{"compound": "Cu2SiO3", "space_group": "Cmc2_1", "method": "PET-OMAD-S (machine-learned potential)", "Voigt–Reuss–Hill shear modulus [GPa]": 19.03, "modulus of elasticity (Hill average) [GPa]": 51.72, "Poisson's ratio from the Hill-averaged bulk and shear moduli": 0.359, "longitudinal sound velocity vl (polycrystalline) [km/s]": 4.261, "polycrystalline transverse sound velocity [km/s]": 2.001, "Debye temperature from elastic wave velocities [K]": 294.3}
{"compound": "BiSb", "space_group": "P21/m", "method": "PBE", "Voigt–Reuss–Hill shear modulus [GPa]": 17.21, "modulus of elasticity (Hill average) [GPa]": 43.72}
{"compound": "T2-MgAl2C2", "space_group": "P-3m1", "system": "+1.6% biaxial strain in the (11-20) plane", "method": "PBEsol", "Voigt–Reuss–Hill shear modulus [GPa]": 86.05, "modulus of elasticity (Hill average) [GPa]": 210.0, "strain-induced change in total energy [meV/atom]": 5.179, "⟨σ∥⟩ (tension positive) [GPa]": 4.618, "Poisson's ratio from the Hill-averaged bulk and shear moduli": 0.220}
{"compound": "Nb2CSi", "space_group": "P-6m2", "method": "PET-OMAD-S (machine-learned potential)", "Voigt–Reuss–Hill shear modulus [GPa]": 100.4, "modulus of elasticity (Hill average) [GPa]": 257.3, "elastic stiffness coefficient c11 [GPa]": 288.8, "elastic stiffness coefficient c12 [GPa]": 163.4, "elastic stiffness coefficient c13 [GPa]": 117.5, "elastic stiffness coefficient c33 [GPa]": 395.9}
{"compound": "Li3Sc", "space_group": "Pm-3m", "method": "PET-OMat-S (machine-learned potential)", "Voigt–Reuss–Hill shear modulus [GPa]": 7.05, "modulus of elasticity (Hill average) [GPa]": 18.98, "Poisson's ratio from the Hill-averaged bulk and shear moduli": 0.346}
{"compound": "Al4AsP3", "space_group": "P-43m", "method": "LDA", "Voigt–Reuss–Hill shear modulus [GPa]": 45.89, "modulus of elasticity (Hill average) [GPa]": 117.0, "highest Gamma-point phonon wavenumber of the calculated cell [cm⁻¹]": 430.4, "energy relative to the composition-weighted average of AlP and AlAs in their F-43m forms [meV/atom]": 5.044, "Poisson's ratio from the Hill-averaged bulk and shear moduli": 0.274, "Vickers hardness (empirical model) [GPa]": 6.930}
{"compound": "Ga5PAs2Sb2", "space_group": "Imm2", "method": "PBE", "Voigt–Reuss–Hill shear modulus [GPa]": 36.03, "modulus of elasticity (Hill average) [GPa]": 88.77, "Poisson's ratio from the Hill-averaged bulk and shear moduli": 0.232, "Vickers hardness (empirical model) [GPa]": 5.440, "longitudinal sound velocity vl (polycrystalline) [km/s]": 4.526, "polycrystalline transverse sound velocity [km/s]": 2.674}
{"compound": "TiNb3C4", "space_group": "Pm-3m", "method": "PET-OMAD-S (machine-learned potential)", "Voigt–Reuss–Hill shear modulus [GPa]": 151.4, "modulus of elasticity (Hill average) [GPa]": 381.6, "highest Gamma-point phonon wavenumber of the calculated cell [cm⁻¹]": 596.4, "energy relative to the composition-weighted average of TiC and NbC in their Fm-3m forms [meV/atom]": -25.90, "Poisson's ratio from the Hill-averaged bulk and shear moduli": 0.260, "longitudinal sound velocity vl (polycrystalline) [km/s]": 8.039}
{"compound": "SrZn2As2", "space_group": "P-3m1", "system": "fixed SrZn2Sb2 cell", "method": "PBE", "Voigt–Reuss–Hill shear modulus [GPa]": 19.10, "modulus of elasticity (Hill average) [GPa]": 43.51, "elastic stiffness coefficient c11 [GPa]": 46.67, "elastic stiffness coefficient c12 [GPa]": 3.46, "elastic stiffness coefficient c13 [GPa]": 7.48, "elastic stiffness coefficient c33 [GPa]": 51.18}
{"compound": "niobium monophosphide", "space_group": "I4_1md", "system": "pressure: 3 GPa", "method": "PET-OMAD-S (machine-learned potential)", "Voigt–Reuss–Hill shear modulus [GPa]": 96.95, "modulus of elasticity (Hill average) [GPa]": 248.5, "elastic stiffness coefficient c11 [GPa]": 307.4, "elastic stiffness coefficient c12 [GPa]": 166.2, "elastic stiffness coefficient c13 [GPa]": 132.0, "elastic stiffness coefficient c33 [GPa]": 251.6, "observed": "NbP (tetragonal non-centrosymmetric, I41md) at ambient pressure: C11 350 GPa (single crystal, 77 K, ultrasound pulse-echo); NbP (tetragonal, I41md) at ambient pressure: C33 280 GPa (1.8 K, ultrasound pulse-echo with density)"}
{"compound": "LuTiN2", "space_group": "P4/mmm", "method": "PET-OMAD-S (machine-learned potential)", "Voigt–Reuss–Hill shear modulus [GPa]": 179.0, "modulus of elasticity (Hill average) [GPa]": 414.7, "highest Gamma-point phonon wavenumber of the calculated cell [cm⁻¹]": 617.4, "energy relative to the composition-weighted average of LuN and TiN in their Fm-3m forms [meV/atom]": 124.2, "Poisson's ratio from the Hill-averaged bulk and shear moduli": 0.158, "longitudinal sound velocity vl (polycrystalline) [km/s]": 6.786}
{"compound": "face-centered cubic elemental rhodium", "system": "pressure: 10 GPa", "method": "PET-OMAD-S (machine-learned potential)", "Voigt–Reuss–Hill shear modulus [GPa]": 203.9, "modulus of elasticity (Hill average) [GPa]": 513.9, "elastic stiffness coefficient c11 [GPa]": 573.0, "elastic stiffness coefficient c12 [GPa]": 248.5, "elastic stiffness coefficient c44 [GPa]": 237.7, "Poisson's ratio from the Hill-averaged bulk and shear moduli": 0.260, "observed": "Rh (Fm-3m) at ambient pressure: shear modulus 148.9 GPa (polycrystal, 293 K), C11 413 GPa (single crystal), C12 193.5 GPa (single crystal, 300 K), C44 184 GPa (single crystal); Rh (fcc, Fm-3m) at ambient pressure: Young's modulus 380 GPa (sample of hardness 135 HB), Poisson's ratio 0.26 (293 K)"}
{"compound": "CuIr", "space_group": "P4/mmm", "method": "PET-OMAD-S (machine-learned potential)", "Voigt–Reuss–Hill shear modulus [GPa]": 81.69, "modulus of elasticity (Hill average) [GPa]": 219.6, "highest Gamma-point phonon wavenumber of the calculated cell [cm⁻¹]": 243.4, "mixing energy relative to Ir and Cu in the Fm-3m structure [meV/atom]": 253.9, "Poisson's ratio from the Hill-averaged bulk and shear moduli": 0.344, "longitudinal sound velocity vl (polycrystalline) [km/s]": 4.559}
{"compound": "MnCo7", "space_group": "P4/mmm", "method": "MEAM (force field)", "Voigt–Reuss–Hill shear modulus [GPa]": 60.16, "modulus of elasticity (Hill average) [GPa]": 163.5, "elastic stiffness coefficient c11 [GPa]": 216.6, "elastic stiffness coefficient c12 [GPa]": 181.0, "elastic stiffness coefficient c13 [GPa]": 181.3, "elastic stiffness coefficient c33 [GPa]": 216.8}
{"compound": "HfGeO4", "space_group": "I41/a", "method": "PET-OMAD-S (machine-learned potential)", "Voigt–Reuss–Hill shear modulus [GPa]": 94.84, "modulus of elasticity (Hill average) [GPa]": 249.9, "elastic stiffness coefficient c11 [GPa]": 419.1, "elastic stiffness coefficient c12 [GPa]": 176.3, "elastic stiffness coefficient c13 [GPa]": 138.0, "elastic stiffness coefficient c33 [GPa]": 334.3}
{"compound": "rock-salt muriate of potash", "method": "PET-OMAD-S (machine-learned potential)", "Voigt–Reuss–Hill shear modulus [GPa]": 9.80, "modulus of elasticity (Hill average) [GPa]": 24.87, "elastic stiffness coefficient c11 [GPa]": 41.25, "elastic stiffness coefficient c12 [GPa]": 6.20, "elastic stiffness coefficient c44 [GPa]": 6.51, "highest Gamma-point phonon wavenumber of the calculated cell [cm⁻¹]": 139.7, "observed": "shear modulus 9.4 GPa (sylvite, isotropic polycrystal average), Young's modulus 25 GPa (cubic, polycrystal, 293 K), C11 40.69 GPa (cubic, single crystal, 298 K), C12 6.9 GPa (cubic, single crystal, 298 K, adiabatic), C44 6.35 GPa (single crystal, 300 K)"}
{"compound": "vacancy-ordered double perovskite cesium chlorostannate", "method": "PBEsol", "Voigt–Reuss–Hill shear modulus [GPa]": 6.12, "modulus of elasticity (Hill average) [GPa]": 15.49, "elastic stiffness coefficient c11 [GPa]": 17.25, "elastic stiffness coefficient c12 [GPa]": 7.95, "elastic stiffness coefficient c44 [GPa]": 7.35}
{"compound": "Ag6AsPS8", "space_group": "Pm", "method": "MACE-MPA-0 (machine-learned potential)", "Voigt–Reuss–Hill shear modulus [GPa]": 12.26, "modulus of elasticity (Hill average) [GPa]": 33.79, "highest Gamma-point phonon wavenumber of the calculated cell [cm⁻¹]": 459.7, "energy relative to the composition-weighted average of Ag3PS4 and Ag3AsS4 in their Pmn21 forms [meV/atom]": 0.348, "Poisson's ratio from the Hill-averaged bulk and shear moduli": 0.379, "longitudinal sound velocity vl (polycrystalline) [km/s]": 3.697}
{"compound": "Na3Y2LuS6", "space_group": "C2/m", "method": "PET-OMAD-S (machine-learned potential)", "Voigt–Reuss–Hill shear modulus [GPa]": 26.71, "modulus of elasticity (Hill average) [GPa]": 66.96, "highest Gamma-point phonon wavenumber of the calculated cell [cm⁻¹]": 269.7, "energy relative to the composition-weighted average of NaYS2 and NaLuS2 in their R-3m forms [meV/atom]": 5.610, "Poisson's ratio from the Hill-averaged bulk and shear moduli": 0.254, "longitudinal sound velocity vl (polycrystalline) [km/s]": 4.557}
{"compound": "rock-salt calcium monosulfide", "system": "+2.4% biaxial strain parallel to (001)", "method": "PBEsol", "Voigt–Reuss–Hill shear modulus [GPa]": 38.33, "modulus of elasticity (Hill average) [GPa]": 92.26, "strain-induced change in total energy [meV/atom]": 11.22, "⟨σ∥⟩ (tension positive) [GPa]": 3.166, "Poisson's ratio from the Hill-averaged bulk and shear moduli": 0.204}
{"compound": "rock-salt calcium monotelluride", "space_group": "Fm-3m", "method": "PBEsol", "Voigt–Reuss–Hill shear modulus [GPa]": 25.63, "modulus of elasticity (Hill average) [GPa]": 63.54, "elastic stiffness coefficient c11 [GPa]": 94.61, "elastic stiffness coefficient c12 [GPa]": 13.74, "elastic stiffness coefficient c44 [GPa]": 18.72}
{"compound": "InGaAl2P4", "space_group": "P-42m", "method": "PET-OMAD-S (machine-learned potential)", "Voigt–Reuss–Hill shear modulus [GPa]": 37.99, "modulus of elasticity (Hill average) [GPa]": 97.91, "elastic stiffness coefficient c11 [GPa]": 111.4, "elastic stiffness coefficient c12 [GPa]": 60.71, "elastic stiffness coefficient c13 [GPa]": 60.22, "elastic stiffness coefficient c33 [GPa]": 109.1}
{"compound": "MgZnSe2", "space_group": "P3m1", "method": "PET-OMat-S (machine-learned potential)", "Voigt–Reuss–Hill shear modulus [GPa]": 19.59, "modulus of elasticity (Hill average) [GPa]": 51.84, "elastic stiffness coefficient c11 [GPa]": 76.22, "elastic stiffness coefficient c12 [GPa]": 37.77, "elastic stiffness coefficient c13 [GPa]": 30.66, "elastic stiffness coefficient c33 [GPa]": 88.97}
{"compound": "Cs2Al2S3O", "space_group": "R-3m", "method": "PBE", "Voigt–Reuss–Hill shear modulus [GPa]": 19.01, "modulus of elasticity (Hill average) [GPa]": 49.88, "highest Gamma-point phonon wavenumber of the calculated cell [cm⁻¹]": 986.8, "Poisson's ratio from the Hill-averaged bulk and shear moduli": 0.312, "longitudinal sound velocity vl (polycrystalline) [km/s]": 4.713, "polycrystalline transverse sound velocity [km/s]": 2.465}
{"compound": "Mg4PbSi", "space_group": "P4/mmm", "method": "PET-OMAD-S (machine-learned potential)", "Voigt–Reuss–Hill shear modulus [GPa]": 30.60, "modulus of elasticity (Hill average) [GPa]": 74.83, "highest Gamma-point phonon wavenumber of the calculated cell [cm⁻¹]": 294.9, "energy relative to the composition-weighted average of Mg2Pb and Mg2Si in their Fm-3m forms [meV/atom]": 20.16, "Poisson's ratio from the Hill-averaged bulk and shear moduli": 0.223, "longitudinal sound velocity vl (polycrystalline) [km/s]": 4.695}
{"compound": "cubic strontium dichloride", "system": "pressure: 1 GPa", "method": "PBEsol", "Voigt–Reuss–Hill shear modulus [GPa]": 15.69, "modulus of elasticity (Hill average) [GPa]": 41.94, "elastic stiffness coefficient c11 [GPa]": 78.85, "elastic stiffness coefficient c12 [GPa]": 24.77, "elastic stiffness coefficient c44 [GPa]": 10.72, "observed": "SrCl2 (Fm-3m) at ambient pressure: C11 70.2 GPa (195 K, ultrasonic pulse echo), C12 16.4 GPa, C44 9.72 GPa (195 K, ultrasonic pulse echo); SrCl2 (fluorite, Fm-3m) at ambient pressure: shear modulus 16.1 GPa"}
{"compound": "B1 lead monoselenide", "method": "PBEsol", "Voigt–Reuss–Hill shear modulus [GPa]": 30.10, "modulus of elasticity (Hill average) [GPa]": 76.12, "elastic stiffness coefficient c11 [GPa]": 138.5, "elastic stiffness coefficient c12 [GPa]": 11.60, "elastic stiffness coefficient c44 [GPa]": 17.31, "Poisson's ratio from the Hill-averaged bulk and shear moduli": 0.265, "observed": "shear modulus 26.2 GPa (isotropic average of measured elastic constants), Young's modulus 65.2 GPa (300 K, from measured sound speeds, ultrasonic pulse-echo), C11 123.7 GPa (rock salt, 298 K), C12 19.7 GPa (rock salt, 77.4 K), C44 15.9 GPa (300 K), Poisson's ratio 0.29 (300 K, from measured sound speeds, ultrasonic pulse-echo)"}
{"compound": "Zn3GaBN4", "space_group": "Cc", "method": "PET-OMAD-S+D3(BJ) (machine-learned potential)", "Voigt–Reuss–Hill shear modulus [GPa]": 29.88, "modulus of elasticity (Hill average) [GPa]": 80.91, "highest Gamma-point phonon wavenumber of the calculated cell [cm⁻¹]": 932.3, "Poisson's ratio from the Hill-averaged bulk and shear moduli": 0.354, "longitudinal sound velocity vl (polycrystalline) [km/s]": 5.092, "polycrystalline transverse sound velocity [km/s]": 2.421}
{"compound": "MgSiS3", "space_group": "R-3", "method": "PET-OMAD-S (machine-learned potential)", "Voigt–Reuss–Hill shear modulus [GPa]": 44.20, "modulus of elasticity (Hill average) [GPa]": 113.0, "elastic stiffness coefficient c11 [GPa]": 159.1, "elastic stiffness coefficient c12 [GPa]": 63.00, "elastic stiffness coefficient c13 [GPa]": 47.46, "elastic stiffness coefficient c33 [GPa]": 134.8}
{"compound": "ScCuS2", "space_group": "P3m1", "method": "PBEsol", "Voigt–Reuss–Hill shear modulus [GPa]": 40.61, "modulus of elasticity (Hill average) [GPa]": 106.9, "elastic stiffness coefficient c11 [GPa]": 163.0, "elastic stiffness coefficient c12 [GPa]": 65.26, "elastic stiffness coefficient c13 [GPa]": 62.38}
{"compound": "dipotassium telluride", "space_group": "Fm-3m", "system": "pressure: 1.5 GPa", "method": "PBEsol", "Voigt–Reuss–Hill shear modulus [GPa]": 6.74, "modulus of elasticity (Hill average) [GPa]": 18.30, "elastic stiffness coefficient c11 [GPa]": 30.53, "elastic stiffness coefficient c12 [GPa]": 16.86, "elastic stiffness coefficient c44 [GPa]": 6.68}
{"compound": "CaF2", "space_group": "Fm-3m", "method": "PET-OMAD-S (machine-learned potential)", "Voigt–Reuss–Hill shear modulus [GPa]": 43.43, "modulus of elasticity (Hill average) [GPa]": 110.9, "elastic stiffness coefficient c11 [GPa]": 164.7, "elastic stiffness coefficient c12 [GPa]": 41.74, "elastic stiffness coefficient c44 [GPa]": 34.31, "Poisson's ratio from the Hill-averaged bulk and shear moduli": 0.277, "observed": "shear modulus 42 GPa (polycrystal), Young's modulus 103 GPa, C11 164.6 GPa (fluorspar, single crystal, 298 K), C12 43.98 GPa (single crystal, 298 K), C44 33.8 GPa (fluorite, single crystal, 295.5 K, adiabatic), Poisson's ratio 0.28 (single crystal, typical value)"}